Computed values

Compound	Symmetry	Case	Method	Remark	Result	lab value
As2CoHfY	P63mc	-	r2SCAN meta-GGA	-	splitting of the top two valence bands 0.23 eV	-
BaMgOSr2	P4/mmm	-	WC	-	density of states within about 0.2 eV of the Fermi energy 0.549 states/eV per atom	-
rock-salt lanthanum monotelluride	-	-	r2SCAN meta-GGA	-	mass per unit volume 6.46 g/cm³; decomposition energy (negative if stable) -106 meV/atom; D(E_F) 0.69 per eV per atom	density 6.68 g/cm³ (cubic, theoretical density)
anticotunnite lithia	-	oxygen-site nitrogen	r²SCAN with HSE06 band edges	-	(+2/+1) defect level above the top of the valence band 0.82 eV; (+2/+1) defect level below the bottom of the conduction band 6.67 eV; (+1/0) defect level above the top of the valence band 1.38 eV; (+1/0) defect level below the bottom of the conduction band 6.11 eV; (0/-1) defect level above the top of the valence band 2.68 eV; (0/-1) defect level below the bottom of the conduction band 4.81 eV	-
half-Heusler CdLiP	F-43m	-	DFT (PBEsol)	-	a 6.034 Å	a = 6.087 Å (MgAgAs type)
chalcopyrite copper indium telluride	-	-	r²SCAN+rVV10	-	mass per unit volume 6.04 g/cm³; decomposition energy (negative if stable) -27 meV/atom; cohesive energy E_c 3.28 eV atom⁻¹	density 6.1 g/cm³ (chalcopyrite), cohesive energy 2.78 eV per atom (heat of atomization)
B2PV5	I4/mcm	-	r2SCAN meta-GGA	-	elastic modulus c11 547 GPa; elastic modulus c12 108 GPa; elastic modulus c13 126 GPa; elastic modulus c33 480 GPa; elastic modulus c44 218 GPa; elastic modulus c66 188 GPa	-
K3DyNb2O8	P-3m1	-	r2SCAN meta-GGA	4f moments left out	net magnetic moment μ 0.00 μB/atom	-
CdGe2P4Zn	I-4	zinc-site lithium, optimal growth conditions for forming the defect	r²SCAN with HSE06 band edges	-	defect formation energy of the 0 charge state for E_F at the valence band edge 1.07 eV; defect formation energy of the -1 charge state for E_F at the valence band edge 1.10 eV	-
CuHfPdZr	Amm2	-	r2SCAN meta-GGA	-	magnitude of the Zr quadrupole coupling constant 8.17 MHz; frequency of the uppermost Zr NQR line 2.32 MHz; principal component of the electric field gradient at the palladium site 9.96 ×10²¹ V/m²; EFG asymmetry (Pd) 0.01; magnitude of the Pd quadrupole coupling constant 159 MHz; frequency of the uppermost Pd NQR line 47.7 MHz	-
Bi2O6Sr	P-31m	-	r²SCAN+D4	-	average volume per atom 15.8 Å3/atom	volume 15.77 Å³/atom (diffraction)
AcB2F10H	P21/m	-	r2SCAN meta-GGA	-	H 1s electron count per atom (filled states) 0.3; band center ε_1s − E_VBM of occupied H states -5.74 eV; F 2p electron count per atom (filled states) 5.5; band center ε_2p − E_VBM of occupied F states -2.02 eV	-
Cs	I4/mmm	-	r2SCAN meta-GGA	-	average Bader volume of Cs 122.7 Å^3	-
CsSnH	Ama2	+1.5% shear strain between [010] and [100]	DFT (PBEsol)	-	lowest zone-centre optic mode frequency (negative when imaginary) 39.73 cm-1	-
In5PdY3	P-62m	-	r²SCAN-L	-	density of states within about 0.2 eV of the Fermi energy 0.319 states/eV per atom	-
AlGa2Pd2	-	(10-10) slab, around 11 Å in thickness, indices relative to the ordered structure's axes, outermost Ga exchanged for Tl	HSE06 hybrid DFT	-	density of states within about 0.2 eV of the Fermi energy 0.317 states/eV per atom	-
Co3Fe2Mn	P-3m1	-	r2SCAN meta-GGA	-	net magnetic moment μ 2.33 μB/atom	-
AlNiSc	P-62m	-	PET-OMat-S (machine-learned potential)	without LO-TO splitting	highest-frequency Γ mode without LO–TO splitting 317 cm-1	-
Li2TiF6	P42/mnm	-	r2SCAN meta-GGA	-	electron effective mass m_n* (density of states) 33 m₀; N_C (300 K) 4.8e+21 per cm³; ΔE to next CB 0.00 eV; hole eff. mass 4.2 m₀; effective hole mass for density of states calculations 3.9 m₀; valence-band effective DOS at 300 K 1.9e+20 per cm³	-
CaCoSr	C2/m	-	r²SCAN+rVV10	-	bare plasma frequency ω_pl 1.29 eV; root-mean-square Fermi velocity 2.08 ×10⁵ m/s; ρ·λ 67.5 ×10⁻¹⁶ Ω m²; lowest plasma frequency ω_p 1.13 eV; maximum plasma energy ħω_p 1.52 eV; ρλ along the most favorable axis 52.5 ×10⁻¹⁶ Ω m²	-
strontium copper oxychloride	I4/mmm	-	r2SCAN meta-GGA	-	B/G 1.57; longitudinal sound velocity 4.97 km/s; v_t 2.92 km/s; Debye velocity 3.23 km/s; Θ_D 369 K; theoretical minimum κ_L 0.89 W m-1 K-1	-
BCuSSe	I212121	-	r2SCAN meta-GGA	-	energy above the convex hull 37 meV/atom; cohesive energy E_c 4.20 eV atom⁻¹; mass per unit volume 4.99 g/cm³	-
FeGaMgNiO5	Cm	-	r²SCAN+U	-	net magnetic moment μ 0.22 μB/atom	-
AgMg2Sn	P4/mmm	-	r2SCAN meta-GGA	-	CIE 1976 lightness 85; a* (CIELAB colour) -3; colour coordinate b* -4; CIELAB chroma C* 5	-
CuHf3NaPt3Sb2Sn2	R3m	temperature: 300	Boltzmann equation in PET-MAD, on a structure that the potential relaxed and DFT didn't	-	proportion of lattice thermal conductivity due to interband phonon tunnelling at 300 K (Boltzmann transport, machine-learned interatomic potential) 1.96 %; MLIP-BTE ratio of four-phonon to total scattering for heat-conducting modes at T = 300 K 5.2 %; cutoff MFP giving half of the total lattice thermal conductivity at 300 K by the BTE with a machine-learned force field 29.0 nm; a-axis lattice thermal conductivity at 300 K (BTE, machine-learned potential) 5.54 W m-1 K-1; κ_lat along the b axis at 300 K from the phonon Boltzmann equation with a machine-learned potential 5.54 W m-1 K-1; κ_L along c at 300 K (MLIP-BTE) 2.00 W m-1 K-1	-
rutile SnO2	P42/mnm	Zn on Sn's site	HSE06 hybrid DFT	-	300 K emission peak width (FWHM) for capture of a CBM electron by the -1 charge state 0.51 eV	-
Co10IrNi3	P3m1	nickel-site copper (site 1 of 3), Cu doping level: 11.1%	DFT (PBEsol)	-	a 2.503 Å; unit-cell parameter c 27.93 Å; mean dopant-site bond length (CN = 12) 2.489 Å; lattice volume change on a per-atom basis 0.154 %	-
Al2Br8NaRb	R-3	-	HSE06 hybrid DFT	-	theoretical E_g^dir 5.59 eV; theoretical band gap with SOC 5.44 eV; theoretical E_g^dir (with SOC) 5.44 eV	-
SSe3Zn4	R3m	-	r2SCAN meta-GGA	-	mass per unit volume 5.02 g/cm³; decomposition energy (negative if stable) 9 meV/atom; cohesive energy E_c 2.93 eV atom⁻¹	-
film of Y6WO12(11-20) on monoclinic Ga2O3(100)	-	-	r²SCAN+rVV10	-	work of separation W_sep 0.871 J m-2; shortest nearest-neighbour distance across the interface 1.90 Å; interface dipole potential step ΔV -1.43 eV	-
Ca3GaGe2	Pnma	-	r2SCAN meta-GGA	-	Ge 4p electron count per atom (filled states) 3.8; normalized first moment of the occupied Ge 4p projected density of states about E_F -1.88 eV	-
La3O6Y	R-3	yttrium-site magnesium, at (0, 0, 0), Wyckoff 3a	r²SCAN with HSE06 band edges	-	300 K emission peak width (FWHM) for capture of a CBM electron by the 0 charge state 0.67 eV	-